DFT results

NbY4N5 (space group I4, #79) by r2SCAN -> cell volume per atom 14 Å3/atom
SnGaLaSrO6 (space group P21, #4) by r2SCAN -> cell volume per atom 13 Å3/atom
Pd4La2As3Te (space group P-4m2, #115) by r2SCAN -> plasma frequency ωp 3.84 eV, square root of the mean-square Fermi velocity 5.02 ×10⁵ m/s, λ × ρ0 18.0 ×10⁻¹⁶ Ω m², minimum plasma frequency 3.14 eV, maximum plasma energy ħω_p 4.15 eV, ρλ product along the best axis 15.7 ×10⁻¹⁶ Ω m²
Pm-3m BaMoO3 (110)/P21/m MoTe2 (001) stack by r2SCAN+rVV10 -> work of interfacial separation 0.44 J m⁻², smallest cross-interface atomic separation 2.86 Å, work function of BaMoO3 minus that of MoTe2 -1.19 eV
Sb (space group Pm-3m), (110) surface, ending in Sb over Sb by r2SCAN+rVV10 -> perpendicular relaxation of the outermost antimony atoms away from the slab's central plane -0.03 Å
Cu6NbWTe8 (space group P-4m2), neutral Cu-on-Te antisite (next to 3 Cu and 1 W), 32-atom cell by r2SCAN -> average outward displacement of the defect's nearest neighbors -0.178 Å, largest atomic shift in the host crystal 0.228 Å
Ba2ZnMoN4 (space group Pmmn) by r2SCAN -> wavenumber ν̃ of the most intense IR line 622 cm^-1, IIR of the strongest band 2724 km/mol, total infrared intensity 8655 km/mol, maximum polar-mode LO frequency ωLO 924 cm^-1
Pd2Ni2TiHf2P4 (space group Pm, #6) by r2SCAN -> optical reflectivity R at 450 nm 46 %, optical reflectivity R at 550 nm 50 %, optical reflectivity R at 633 nm 53 %, optical reflectivity R at 650 nm 53 %
Fe6NiIr (space group P4/mmm) by r2SCAN -> cell volume per atom 12 Å3/atom
In2Sc4O9 (space group P-3c1, #165), substitutional chromium impurity at the scandium site (Cr_Sc), crystallographic site 4d, x/a = 1/3, y/b = 2/3, z/c = 0.31 by r2SCAN with HSE06 band edges -> zero-phonon transition energy for electron capture by the q = +1 defect 3.58 eV, lattice reorganization energy λ (e⁻ capture, initial q = +1) 1.01 eV, mean phonon energy ħω for electron capture at q = +1 74 meV, lower bound on the Huang–Rhys factor S for electron capture in charge state +1 13.5, classical electron capture barrier for charge state +1 1.64 eV, peak emission energy Eem for electron capture at charge +1 (if radiative) 2.57 eV
AgIr2Mg6 (space group P-3m1, #164) by MACE-MPA-0 (machine-learned potential) -> cell volume per atom 17 Å3/atom
Rh3VMg2 (space group Cmmm, #65) by r2SCAN -> L* value 81, CIELAB red-green coordinate a* 1, colour coordinate b* -4, CIELAB chroma C* 4
AlGa2N2P (space group P63mc, #186) by HSEsol -> near-Fermi-level density of states (DOS, window half-width ≈ 0.4 eV) 0.035 states/eV per atom
1L MoS2 in contact with Pt (110) by r2SCAN+rVV10 -> work of adhesion W_adh for rigid separation 1.82 J m⁻², interlayer distance 2.17 Å, WF of the contact 5.41 eV, vacuum level shift on adding the 2D layer -0.368 eV
Ca3GeO (space group Pnma) by HSE06 + SOC -> undoped Seebeck coefficient at 900 K 21 μV/K
melt-quenched amorphous Hf–La–Si–O (19.9 at.% Hf, 13.1 at.% La, 2.5 at.% Si and 64.5 at.% O) by r2SCAN (remark: a learned potential made the glass) -> εs 21.191
Ga2PtRh3 (space group P2/m, #10) by r2SCAN -> unscreened intraband plasma energy 5.03 eV, smallest principal Drude plasma energy ħω_p 4.22 eV, energy of the lowest-lying plasmon 21.14 eV, −ε1/ε2 at 633 nm 0.18, solar absorptance αs (opaque) 35 %, daylight transmittance of a 10 nm film 21 %
ZnPtPdMg (space group I-4m2, #119) by r2SCAN -> unscreened intraband plasma energy 6.93 eV, smallest principal Drude plasma energy ħω_p 5.98 eV, energy of the lowest-lying plasmon 15.99 eV, −ε1/ε2 at 633 nm 0.63, solar absorptance αs (opaque) 31 %, daylight transmittance of a 10 nm film 33 %
Ca2SrBa3S6 (space group C2/m, #12) by r2SCAN+rVV10 -> bulk/shear modulus ratio 1.66, vl 4.99 km s⁻¹, sound velocity vT (shear mode) 2.88 km s⁻¹, average speed of sound 3.20 km s⁻¹, ΘD 313 K, lower limit of lattice thermal conductivity 0.64 W/mK
Al2Ti4HfC3 (space group R3m, #160), substitutional niobium impurity at the hafnium site (Nb_Hf), 1/4 substitution by PBEsol -> near-Fermi-level density of states (DOS, window half-width ≈ 0.4 eV) 0.349 states/eV per atom
MgGa2S4 (magnesium gallium sulfide) (space group C2/c, #15) by r2SCAN+rVV10 -> cell volume per atom 21 Å3/atom [observed: volume = 20.81 Å³/atom (diffraction)]
Zr3MgC2 (space group P63/mmc, #194) by r2SCAN -> formation enthalpy -0.7 eV per atom
Tutton salt Rb2Mg(SeO4)2·6H2O by r2SCAN -> band gap pressure coefficient 83.2 meV/GPa, calculated slope of Eg versus the natural logarithm of volume -2.09 eV, calculated logarithmic volume derivative of the minimum direct bandgap -2.22 eV, bulk modulus −V(∂P/∂V) 25.2 GPa
Ru2SrB2 (space group I4/mmm, #139) by r2SCAN -> B0 103 GPa